At the DFT-r2SCAN level, tetragonal Ni<sub>7</sub>TiSb<sub>2</sub>As<sub>2</sub> (I4/mmm, #139) shows a plasma energy of 4.18 eV, a Fermi velocity v<sub>F</sub> (rms) of 5.04 ×10⁵ m/s, a ρλ of 16.0 ×10⁻¹⁶ Ω m², a min. plasma freq. of 1.56 eV, a maximum plasma frequency of 5.00 eV and a ρλ product along the best axis of 11.3 ×10⁻¹⁶ Ω m².
At the DFT-r2SCAN level, tetragonal ZrMg<sub>5</sub>Y<sub>4</sub> (P4/mmm, #123) shows a plasma energy of 2.46 eV, a Fermi velocity v<sub>F</sub> (rms) of 2.72 ×10⁵ m/s, a ρλ of 24.4 ×10⁻¹⁶ Ω m², a min. plasma freq. of 2.36 eV, a maximum plasma frequency of 2.51 eV and a ρλ product along the best axis of 23.9 ×10⁻¹⁶ Ω m².
At the DFT-r2SCAN level, orthorhombic WNb<sub>14</sub>Sb (Cmmm, #65) shows a plasma energy of 4.69 eV, a Fermi velocity v<sub>F</sub> (rms) of 3.88 ×10⁵ m/s, a ρλ of 9.42 ×10⁻¹⁶ Ω m², a min. plasma freq. of 3.57 eV, a maximum plasma frequency of 5.85 eV and a ρλ product along the best axis of 6.04 ×10⁻¹⁶ Ω m².
At the DFT-r2SCAN level, HfRh4Zn2In (P4/mmm) shows a plasma energy of 3.69 eV, a Fermi velocity v<sub>F</sub> (rms) of 6.55 ×10⁵ m/s, a ρλ of 26.7 ×10⁻¹⁶ Ω m², a min. plasma freq. of 3.61 eV, a maximum plasma frequency of 3.85 eV and a ρλ product along the best axis of 24.8 ×10⁻¹⁶ Ω m².
According to DFT-r2SCAN, monoclinic Ga<sub>3</sub>AgCa<sub>2</sub> (Cm, #8) has a plasma energy of 4.01 eV, a Fermi velocity v<sub>F</sub> (rms) of 5.48 ×10⁵ m/s, a ρλ of 19.0 ×10⁻¹⁶ Ω m², a min. plasma freq. of 3.27 eV, a maximum plasma frequency of 4.68 eV and a ρλ product along the best axis of 14.3 ×10⁻¹⁶ Ω m².
According to r2SCAN+rVV10, Ca3Rh (Cmcm) has a plasma energy of 3.36 eV, a Fermi velocity v<sub>F</sub> (rms) of 4.64 ×10⁵ m/s, a ρλ of 21.1 ×10⁻¹⁶ Ω m², a min. plasma freq. of 3.20 eV, a maximum plasma frequency of 3.64 eV and a ρλ product along the best axis of 18.0 ×10⁻¹⁶ Ω m².
According to DFT-r2SCAN, orthorhombic Al<sub>2</sub>GaAg<sub>5</sub> (Pbam, #55) has a plasma energy of 6.95 eV, a Fermi velocity v<sub>F</sub> (rms) of 10.7 ×10⁵ m/s, a ρλ of 11.6 ×10⁻¹⁶ Ω m², a min. plasma freq. of 6.44 eV, a maximum plasma frequency of 7.39 eV and a ρλ product along the best axis of 10.5 ×10⁻¹⁶ Ω m².
At the DFT-r2SCAN level, Li2In (Cmcm) shows a plasma energy of 5.36 eV, a Fermi velocity v<sub>F</sub> (rms) of 8.94 ×10⁵ m/s, a ρλ of 16.1 ×10⁻¹⁶ Ω m², a min. plasma freq. of 4.26 eV, a maximum plasma frequency of 6.18 eV and a ρλ product along the best axis of 12.3 ×10⁻¹⁶ Ω m².
According to DFT-r2SCAN, orthorhombic ZnMg<sub>2</sub>La<sub>3</sub> (Cmmm, #65) has a plasma energy of 3.19 eV, a Fermi velocity v<sub>F</sub> (rms) of 3.37 ×10⁵ m/s, a ρλ of 18.1 ×10⁻¹⁶ Ω m², a min. plasma freq. of 2.95 eV, a maximum plasma frequency of 3.38 eV and a ρλ product along the best axis of 15.9 ×10⁻¹⁶ Ω m².
At the DFT-r2SCAN level, tetragonal Ru<sub>10</sub>MnNb<sub>5</sub>B<sub>4</sub> (P4/m, #83) shows a plasma energy of 2.83 eV, a Fermi velocity v<sub>F</sub> (rms) of 3.34 ×10⁵ m/s, a ρλ of 22.2 ×10⁻¹⁶ Ω m², a min. plasma freq. of 1.86 eV, a maximum plasma frequency of 4.13 eV and a ρλ product along the best axis of 11.6 ×10⁻¹⁶ Ω m².
At the DFT-r2SCAN level, monoclinic Ga<sub>2</sub>Au<sub>4</sub>Zr<sub>3</sub> (C2/m, #12) shows a plasma energy of 4.66 eV, a Fermi velocity v<sub>F</sub> (rms) of 6.21 ×10⁵ m/s, a ρλ of 14.7 ×10⁻¹⁶ Ω m², a min. plasma freq. of 3.34 eV, a maximum plasma frequency of 6.52 eV and a ρλ product along the best axis of 7.84 ×10⁻¹⁶ Ω m².
According to DFT-r2SCAN, hexagonal AgZr<sub>4</sub>C<sub>3</sub> (P6<sub>3</sub>/mmc, #194) has a plasma energy of 2.74 eV, a Fermi velocity v<sub>F</sub> (rms) of 3.22 ×10⁵ m/s, a ρλ of 24.6 ×10⁻¹⁶ Ω m², a min. plasma freq. of 2.07 eV, a maximum plasma frequency of 3.02 eV and a ρλ product along the best axis of 21.2 ×10⁻¹⁶ Ω m².
According to r2SCAN+rVV10, PbEuBr4 (R-3m) has a plasma energy of 0.29 eV, a Fermi velocity v<sub>F</sub> (rms) of 1.28 ×10⁵ m/s, a min. plasma freq. of 0.06 eV, a maximum plasma frequency of 0.36 eV, a ρλ product along the best axis of 750 ×10⁻¹⁶ Ω m² and a transport spin polarization P<sub>t</sub> of -5 %.
At the DFT-r2SCAN level, cubic lithium (Fm-3m, #225) shows a plasma energy of 6.89 eV, a Fermi velocity v<sub>F</sub> (rms) of 9.01 ×10⁵ m/s and a ρλ of 9.63 ×10⁻¹⁶ Ω m². In experiments on Li (Im-3m), the plasma energy is 6.4 eV (by fitting optical data).
At the DFT-r2SCAN level, orthorhombic Al<sub>6</sub>Fe<sub>5</sub>Cr (Cmmm, #65) shows a plasma energy of 2.78 eV, a Fermi velocity v<sub>F</sub> (rms) of 2.75 ×10⁵ m/s, a ρλ of 19.3 ×10⁻¹⁶ Ω m², a min. plasma freq. of 2.60 eV, a maximum plasma frequency of 2.91 eV and a ρλ product along the best axis of 18.2 ×10⁻¹⁶ Ω m².
According to DFT-r2SCAN, Zr2Ir2Sn (P4/mbm) has a plasma energy of 3.10 eV, a Fermi velocity v<sub>F</sub> (rms) of 6.07 ×10⁵ m/s, a ρλ of 33.4 ×10⁻¹⁶ Ω m², a min. plasma freq. of 2.80 eV, a maximum plasma frequency of 3.63 eV and a ρλ product along the best axis of 26.9 ×10⁻¹⁶ Ω m².
According to DFT-r2SCAN, orthorhombic La<sub>2</sub>PN<sub>4</sub> (Pnma, #62) has a plasma energy of 1.40 eV, a Fermi velocity v<sub>F</sub> (rms) of 1.54 ×10⁵ m/s, a ρλ of 41.6 ×10⁻¹⁶ Ω m², a min. plasma freq. of 1.10 eV, a maximum plasma frequency of 1.66 eV and a ρλ product along the best axis of 29.8 ×10⁻¹⁶ Ω m².
At the r2SCAN+rVV10 level, BiInSe2 (C2/m) shows a plasma energy of 0.57 eV, a Fermi velocity v<sub>F</sub> (rms) of 3.83 ×10⁵ m/s, a ρλ of 701 ×10⁻¹⁶ Ω m², a min. plasma freq. of 0.34 eV, a maximum plasma frequency of 0.69 eV and a ρλ product along the best axis of 468 ×10⁻¹⁶ Ω m².
According to DFT-r2SCAN, Y2Pt4AgGa3 (P-4m2) has a plasma energy of 4.20 eV, a Fermi velocity v<sub>F</sub> (rms) of 5.46 ×10⁵ m/s, a ρλ of 16.1 ×10⁻¹⁶ Ω m², a min. plasma freq. of 3.92 eV, a maximum plasma frequency of 4.34 eV and a ρλ product along the best axis of 14.6 ×10⁻¹⁶ Ω m².
At the r2SCAN+rVV10 level, Cu3InTe4 (P-4m2) shows a plasma energy of 3.04 eV, a Fermi velocity v<sub>F</sub> (rms) of 4.68 ×10⁵ m/s, a ρλ of 26.2 ×10⁻¹⁶ Ω m², a min. plasma freq. of 1.99 eV, a maximum plasma frequency of 3.45 eV and a ρλ product along the best axis of 20.4 ×10⁻¹⁶ Ω m².
According to r2SCAN+U, cubic FeZnSr<sub>2</sub>O<sub>6</sub> (Fm-3m, #225) has a plasma energy of 2.13 eV, a Fermi velocity v<sub>F</sub> (rms) of 2.10 ×10⁵ m/s, a ρλ of 24.2 ×10⁻¹⁶ Ω m² and a transport spin polarization P<sub>t</sub> of -99 %.
According to DFT-r2SCAN, tetragonal Mg<sub>2</sub>Ca<sub>3</sub> (P4/mbm, #127) has a plasma energy of 4.42 eV, a Fermi velocity v<sub>F</sub> (rms) of 5.27 ×10⁵ m/s, a ρλ of 14.1 ×10⁻¹⁶ Ω m², a min. plasma freq. of 4.36 eV, a maximum plasma frequency of 4.54 eV and a ρλ product along the best axis of 14.1 ×10⁻¹⁶ Ω m².
At the DFT-r2SCAN level, TbNi5Ge3 (Pnma) shows a plasma energy of 2.68 eV, a Fermi velocity v<sub>F</sub> (rms) of 2.94 ×10⁵ m/s, a ρλ of 21.3 ×10⁻¹⁶ Ω m², a min. plasma freq. of 1.88 eV, a maximum plasma frequency of 3.64 eV and a ρλ product along the best axis of 12.1 ×10⁻¹⁶ Ω m².
According to DFT-r2SCAN, Mo3IrB3 (Cmcm) has a plasma energy of 3.85 eV, a Fermi velocity v<sub>F</sub> (rms) of 3.53 ×10⁵ m/s, a ρλ of 12.6 ×10⁻¹⁶ Ω m², a min. plasma freq. of 3.52 eV, a maximum plasma frequency of 4.38 eV and a ρλ product along the best axis of 10.0 ×10⁻¹⁶ Ω m².